We ran PET-MAD-S 1.6 (machine-learned potential) on a neutral Te vacancy (site 3 of 6) in Cd4Hg3SeTe6 [P1] (28-atom cell, from the pure elements) and found that its energy of formation is 1.95 eV.
We ran MACE-MPA-0 (machine-learned potential) on SrMg2Y [P4/mmm] and found that its volume is 31.5 A^3/atom.
When the Co-Pt-Ni compound CoPt2Ni2 [R3m, no. 160] is calculated with MACE-MPA-0 (machine-learned potential), the Voigt–Reuss–Hill shear modulus is 79.97 GPa, the isotropic Young's modulus in the Voigt–Reuss–Hill (VRH) scheme is 214.1 GPa, the C11 is 374.7 GPa, the C12 is 172.7 GPa, the C13 is 145.2 GPa and the C33 is 322.4 GPa.
We ran r2SCAN+rVV10 on the CsCl-type TlCl(110)/tetragonal CuGaS2(101) interface, fit 2 and found that its ideal work of separation is 0.483 J/m^2, its shortest distance across the interface is 2.28 Å and its interface dipole is -1.71 eV.
We ran SCAN on the Hf-Cu-Sn compound HfCuSn [F-43m, no. 216] and found that its volume is 19.0 A^3/atom.
When the zinc aluminum molybdenum oxide ZnAlMoO4 [Cmcm, no. 63] is calculated with HSE06, the maximum absolute local magnetic moment on Mo (atomic-sphere integration) is 1.70 μB.
We ran HSE06+D3 on C4H5BrClN3 [P-1, no. 2] ((001) in-plane biaxial strain of +4.5%) and found that its volume is 12.8 A^3/atom. Experimentally, unstrained C4H5BrClN3 (P-1) has a volume of 11.97 Å³/atom (158 K, diffraction).
When Sr vacancy in BaSrO2 [R-3m] is calculated with r2SCAN with HSE06 band edges (remark: further charges may be stable), the E(2-/-) - E_VBM is 1.04 eV and the E_CBM - E(2-/-) is 2.96 eV.